Simulation summary

1. ScAuGe [F-43m]: hybrid DFT (HSE06) computed E_gap 0.51 eV
2. Tl3Y2CrS6 [C2/m]: r²SCAN shifted to the HSE06 gap refractive index extrapolated to infinite wavelength 2.75, high-frequency dielectric constant 7.57, refractive index at 589 nm 3.10, long-wavelength birefringence 0.108, birefringence (λ = 589 nm) 0.187, direct absorption onset at α = 1 μm⁻¹ 1.82 eV
3. C4H8N2O2 [Pbca]: r²SCAN+rVV10 shifted to the HSE06 gap direct absorption onset at α = 1 μm⁻¹ 6.15 eV, computed absorption threshold measured from the band-gap energy 0.11 eV, direct absorption onset at α = 10 μm⁻¹ 6.31 eV, absorption coefficient at 589 nm from direct transitions 0.00 per μm, ideal solar conversion efficiency of a 0.5 micron thick PV cell without phonon-assisted absorption 0.0 %
4. La6Bi2As3Te [C2/m]: r²SCAN+rVV10 5s-projected local density of states at the Fermi level per eV per tellurium atom 0.001, 5p-projected local density of states at the Fermi level per eV per tellurium atom 0.043
5. K3AlF6 [Fm-3m]: HSEsol computed minimum direct band gap 8.445 eV
6. Al2GeS4 [P-3m1]: r²SCAN+rVV10 B_0 41 GPa
7. MgTiIrAl [F-43m]: DFT (r2SCAN) high-frequency dielectric constant 19.0, lattice contribution to the static dielectric constant 17.4, refractive index (RI) 4.35, optical birefringence 0.000, below-bandgap Fresnel reflectance 0.392, electronic polarisability 12.3 Å³ per formula unit
8. Sr2Pt3ZnGe4 [C222], Si substituting for Ge (site 3 of 3), 1 in 12: BEEF-vdW mean density of states in a window of roughly ±0.4 eV centred on E_F 0.424 states/eV per atom
9. CoAl2O4 [Fd-3m]: hybrid DFT (HSE06) computed E_gap 5.10 eV; vs expt.: CoAl2O4 (Fd-3m): band gap 3.9 eV (powder, nanostructure, diffuse reflectance)
10. K2EuGeSe5 [P21/c]: r²SCAN+rVV10 unit-cell edge length a 11.747 Å, b 9.885 Å, length of lattice vector c 8.801 Å, lattice angle β 90.51 °
11. K2CdZn2S4 [C2/m]: r²SCAN shifted to the HSE06 gap refractive index extrapolated to infinite wavelength 2.16, high-frequency dielectric constant 4.67, refractive index at 589 nm 2.25, long-wavelength birefringence 0.072, birefringence (λ = 589 nm) 0.086, V-number 17
12. Ba3Sc2O5S [P4/mmm]: DFT (r2SCAN) r²SCAN energy gap without spin-orbit interaction 3.18 eV
13. Ti2AgAl3 [Cmmm]: DFT (LDA) B_0 127 GPa
14. Ti3VO8 [Immm]: SevenNet-0 (machine-learned potential) volume per atom 10.6 Å³ per atom
15. L12 CrPt3 [Pm-3m], Bi substituting for Cr, 1 in 8: PBEsol+DMFT largest screened d-shell local moment in the paramagnetic phase 3.662 Bohr magnetons, maximum equal-time d-shell moment 3.872 Bohr magnetons
16. Ca3La4O9 [Cc]: DD-RSH-CAM with spin-orbit coupling computed DD-RSH-CAM E_g(min. direct) − E_g(fundamental) 0.04 eV